First-principles data

According to r2SCAN+U, Ca₂Ni₃O₈ [C2/m] has a calculated least direct gap of 1.44 eV.

At the r2SCAN+rVV10 with HSE06 band edges level, the TaBO₄(110) [I4₁/amd]/MgH₂(101) [P4₂/mnm] interface shows a valence offset (film less substrate) of -0.72 eV and a conduction offset (film less substrate) of -0.31 eV.

At the r2SCAN+rVV10 shifted to the HSE06 gap level, AlSe₃Y [Cmc2₁] shows a calculated onset above band gap of 0.27 eV, an onset of direct absorption at 10 per μm of 3.42 eV, a direct absorption at 589 nm of 0.00 per μm and an efficiency of an ideal solar cell 0.5 μm thick by direct absorption of 5.4 %.

According to r2SCAN, the Ta 4f core level of F₈K₃Ta [P6₃mc] (reference: tantalum, in space group 229) has a binding energy from the valence band top of 26.28 eV and an initial state part of the shift of 1.59 eV.

According to r2SCAN, MgAl2O4 [Cmcm] (remark: without LO-TO splitting) has a highest zone-center phonon of 806 cm-1. Experiment gives MgAl2O4 (cubic spinel, Fd-3m) a highest zone-centre phonon of 768 cm⁻¹ (single crystal, confocal Raman).

At the r2SCAN level, AgAuBa₄O [Cmcm] shows a plasma frequency of 2.21 eV, a rms Fermi velocity of 3.20 ×10⁵ m/s, a resistivity times mean free path of 35.4 ×10⁻¹⁶ Ω m², a lowest plasma frequency of 1.54 eV, a highest plasma frequency of 2.49 eV and a resistivity times mean free path along best axis of 28.7 ×10⁻¹⁶ Ω m².

At the PBEsol level, Hg₅STe₅Zn [P3m1] shows a volume of 31.8 Å³/atom.

At the LDA level, HfO₆Sn₂ [P3̄1m] (-1.2% [0001] uniaxial strain) shows a lowest optical phonon at the zone centre (negative if imaginary) of 82.20 cm⁻¹.

According to PBEsol, Ir4N [Pm-3m] has a Poisson's ratio (Hill average) of 0.396, a longitudinal speed of sound in a polycrystal of 4.686 km/s, a transverse speed of sound in a polycrystal of 1.948 km/s and an elastic Debye temperature of 278.9 K.

At the r2SCAN level, Rh8Pt2Al [C2/m] shows an absorption of a small sphere in water (400 to 700 nm) of 8.5 μm²/μm³ and an absorption of a small sphere in water (700 to 1350 nm) of 1.6 μm²/μm³.

According to r2SCAN+rVV10 with HSE06 band edges, antisite sulfur on the aluminum sublattice in AlPS₄ [P4̄2c] (at the chemical potential limit most favorable to the defect) has a formation energy with Fermi level in mid gap of 1.07 eV.

At the optB88-vdW level, InRuAs [P-62m] (on the lattice of MgRuAs) shows a density of states within about 0.2 eV of the Fermi level of 0.667 states/eV per atom.